| Compound | Space group | Functional | Remark | Result | measured |
|---|---|---|---|---|---|
| Sb4(P2Se6)3 | P21/c | r2SCAN+rVV10 | - | heat of formation -0.18 eV atom⁻¹ | - |
| Pd7O8 | Pm-3 | DFT-r2SCAN | - | Pd–O nearest-neighbor distance 2.01 Å | - |
| CuGaS2(110) [I-42d] covered by SrSe(100) [Fm-3m] | - | r2SCAN+rVV10 | - | ideal work of separation 0.463 J/m2; minimum distance across the interface d_min 2.52 Å; interfacial dipole -1.60 eV | - |
| GaInTe3 | Cc | r2SCAN+rVV10 | - | heat of formation -0.40 eV atom⁻¹ | - |
| HfSn4S10 | C2/m | DFT-HSE06 | - | calculated min. direct gap 2.083 eV | - |
| SnTeSe4 | P2/m | r2SCAN+rVV10 | - | onset of interband transitions 0.84 eV; solar absorptance of an opaque sample 56 %; luminous transmittance of a 10 nm thick film 27 %; width of the hyperbolic region 0.00 eV; absorptive part ε2 of the interband dielectric function averaged from 800 to 2500 nm 4.3 | - |
| ZrAu5 | C2/m | DFT-r2SCAN | - | average net Bader charge per Zr atom 1.90 e; average net Bader charge per Au atom -0.38 e | - |
| AgAlSr2 | C2 | DFT-PBEsol | - | DOS near EF (about ±0.4 eV) 0.831 states/eV per atom | - |
| Ni2TiZr | P21/m | DFT-r2SCAN | - | elastic modulus c46 5.3 GPa | - |
| Na4BaCl6 | Cmcm | DFT-HSE06 | - | calculated Eg^dir 6.44 eV; calculated fundamental gap including spin–orbit effects 6.30 eV | - |
| CdSeTe4Zn4 | Imm2 | r2SCAN+rVV10 with HSE06 band edges | - | p-type pinning energy E_pin(p) − E_VBM -0.49 eV; depth of the n-type pinning level below EC 0.17 eV | - |
| BaI8Rb3Tl3 | R-3m | r2SCAN+rVV10 | - | V/N 48.3 Å^3/atom | - |
| PdSc | Cmmm | DFT-r2SCAN | - | V/N 17.9 Å^3/atom | PdSc (Pm-3m): volume 17.69 Å³/atom (diffraction) |
| As4CaLa3 | Pm-3m | r2SCAN+rVV10 | - | elastic modulus c11 138 GPa; elastic modulus c12 28.8 GPa; elastic modulus c44 19.5 GPa | - |
| SbTe2 | C2/m | DFT-HSE06 | - | calculated bandgap 0.00 eV | - |
| L21 Cu2InTi | - | DFT-r2SCAN | metallic, and in good metals electrons carry most of the heat | electronic contribution to the thermal conductivity at room temperature (Wiedemann–Franz law) 40 W/(m·K); ratio of bulk modulus to shear modulus 2.55; speed of sound (longitudinal) 5.04 km s⁻¹; speed of sound (transverse waves) 2.56 km s⁻¹; average speed of sound 2.87 km s⁻¹; Debye temperature (ΘD) 347 K; glass limit of κ_lat 0.93 W/(m·K) | - |